Crystal, Space group, Case, Functional, V/N [Å^3/atom], experimental value
AgAu4I5, C2221, -, HSEsol, 34, -
FeCoRuGa, F-43m, -, r2SCAN, 12, -
NpAlGa, P3m1, -, PBEsol, 18, -
bcc Cr, -, non-spin-polarized, r2SCAN, 11, Cr (Im-3m): volume 11.99 Å³/atom (diffraction)
Pt8Ag, I4/mmm, -, EAM (force field), 16, -
FeGa, Pm-3m, -, rSCAN, 13, FeGa (R-3m): volume 13.33 Å³/atom (diffraction)
InGa3PSb2As, Pmm2, -, HSE06, 27, -
InAl3Ga2N6, Cm, "(001) biaxial strain, ε = -3%", r2SCAN, 11, -
Cr2(CN2)3, R-3c, -, r2SCAN, 11, -
V2Pd2Pt, Cmmm, -, r2SCAN, 15, -
RuAl2, I4/mmm, +1.5% biaxial strain in the (100) plane, HSE06, 14, -
Co3N, P6322, +1.6% biaxial strain in the (10-10) plane, PBEsol, 9, -
K4U3Se9, P321, -, r2SCAN+rVV10, 32, -
CoB2, P63/mmc, -, PET-MAD-S 1.6 (machine-learned potential), 8, -
Co6NiPt, C2/m, -, r2SCAN, 11, -
Mo3Te4, R-3, +2% uniaxial strain along [0001], r2SCAN, 27, "unstrained Mo3Te4 (R-3): volume 24.94 Å³/atom (293 K, diffraction)"
ScHfAu4, C2/m, -, r2SCAN, 18, -
TiCu3Zn, Cmcm, -, r2SCAN, 13, -
LiLuO2, I41/amd, "(110) biaxial strain, ε = +0.75%", r2SCAN, 12, -
Rb2PbSe2O8, R-3m, -, PBEsol, 16, -